DFT results

YB3O6 [Ibam] was studied in r2SCAN, where its mean surface energy of the equilibrium morphology equals 0.77 J m-2, its area fraction of the dominant facet family in the Wulff shape equals 37 %, its flatness of the equilibrium crystal habit equals 1.11, its particle elongation (Gibbs–Wulff construction) equals 1.22, its sphericity (Wulff construction) equals 0.89 and its E_form (5 nm NP) equals -2.904 eV/atom.
Within r2SCAN, Li2MgCdBi2 [P-4m2] is found to have a bandgap (r2SCAN, SOC not included) of 0.27 eV.
Li_Mg in Cu2MgSiSe2S2 [Fmm2] (defect formation energy minimized over growth conditions) was studied in r2SCAN with HSE06 band edges, where its formation energy E_f of the defect with charge 0 for a Fermi level at the top of the valence band equals 0.65 eV and its formation energy E_f of the defect with charge -1 for a Fermi level at the top of the valence band equals 0.79 eV.
Within SevenNet-l3i5 (machine-learned potential), Mg4ZnSe5 [R3m] (+3% strain along [1-100], no Poisson relaxation) is found to have an energy difference ΔE with respect to the unstrained lattice of 5.570 meV atom⁻¹ and a uniaxial normal stress (compression negative) of 2.253 GPa.
Within r2SCAN, TlGaO2 [Ima2] is found to have an average volume per atom of 15.7 Å3/atom.
Within r2SCAN, MoRh6In [P4/mmm] is found to have an ε1 at 633 nm of -2.3 and an imaginary dielectric function ε2(633 nm) of 56.
Within PBEsol, MnP-type PtGe [Pnma] (-0.75% isotropic strain within the (100) plane) is found to have an average volume per atom of 16.1 Å3/atom. Measurements on unstrained PtGe (Pnma) find a volume of 16.14 Å³/atom (diffraction).
Sr2MgGa2 [P4/mbm] was studied in r2SCAN, where its EFG Vzz (Sr) equals 4.53 ×10²¹ V/m², its Sr-site field-gradient asymmetry parameter equals 0.03, its magnitude of the Sr quadrupole coupling constant equals 33.4 MHz, its highest NQR transition frequency for Sr equals 5.57 MHz, its EFG Vzz (Mg) equals 1.16 ×10²¹ V/m² and its Mg-site field-gradient asymmetry parameter equals 0.00.
AgCuIn2S4 [I-42m] was studied in r2SCAN shifted to the HSE06 gap, where its theoretical onset energy in excess of the band gap Eg equals 0.02 eV, its photon energy hν at the 10 per micron onset of direct absorption equals 2.52 eV, its direct absorption coefficient at 589 nm equals 7.5 per μm and its maximum theoretical PV efficiency for a 0.5-micrometer-thick absorber (direct absorption only) equals 31.7 %.
Ba2Pd3PtSb4 [P-4m2] was studied in r2SCAN, where its N(EF) equals 0.51 per eV per atom.
A 2D sheet of BSe was studied in N12-SX, where its theoretical direct gap Eg,dir equals 4.332 eV.
Cs2MoO2S2 [C2/c] was studied in r2SCAN+rVV10 shifted to the HSE06 gap, where its principal refractive index at 589 nm (axis close to the bc-plane normal) equals 1.97, its b-axis refractive index at 589 nm equals 2.10 and its RI at 589 nm (4° from the c axis) equals 2.34.
Within r2SCAN, BaCuAuP [P4/nmm] is found to have a stiffness coefficient c11 of 116 GPa, a stiffness coefficient c12 of 38.3 GPa, a stiffness coefficient c13 of 44.0 GPa, a stiffness coefficient c33 of 95.3 GPa, a stiffness coefficient c44 of 15.1 GPa and a stiffness coefficient c66 of 40.3 GPa.
Within HSE06, VMoN [P4/nmm] (lattice fixed to that of NbMoN) is found to have a frequency of the lowest Γ-point optical mode (negative values denote imaginary frequencies) of -64.06 cm^-1.
Within PBEsol+DMFT, ReMo3Se8 [P-6m2] is found to have a maximum long-time d-shell magnetic moment in the paramagnetic phase of 0.034 μB, a highest instantaneous on-site magnetic moment of the d electrons of 1.757 μB and a m*/m_band of 1.007.
Sc2NiIn [P4/mmm] was studied in MS0, where its average volume per atom equals 19.0 Å3/atom.
Within r2SCAN, BaRh6Sb4 [P-6m2] is found to have an average volume per atom of 18.9 Å3/atom.
Within r2SCAN, Y3Rh4Ge4 [Immm] is found to have a reflectivity at 450 nm of 48 %, a reflectivity at 550 nm of 45 %, a reflectivity at 633 nm of 54 % and a reflectivity at 650 nm of 54 %.
RuPt3 [Cmmm] was studied in HSE06, where its ΔHf equals 0.09 eV/atom.
Within r2SCAN with HSE06 band edges, V_Se in MgBeSe2 [I-42d] (remark: further charges may be stable) is found to have an emission bandwidth at room temperature for electron capture by a center of charge +2 of 0.56 eV.
Within r2SCAN, NaCuPS4 [I4/mcm] is found to have a hull distance of 9 meV atom⁻¹, an E_coh of 3.47 eV/atom and a density ρ of 2.50 g/cm3.
CsCl-type ScRu was studied in r2SCAN (remark: without LO-TO splitting), where its highest Γ-point phonon frequency equals 214 cm^-1.
Within r2SCAN, Mn3Co4Al [P4/mmm] is found to have a magnetization M of 1.50 μB/atom.
Within r2SCAN, L12 Pt3Ga [Pm-3m] is found to have an average volume per atom of 14.9 Å3/atom. Experimentally, Pt3Ga (P4/mbm) has a volume of 14.76 Å³/atom (diffraction).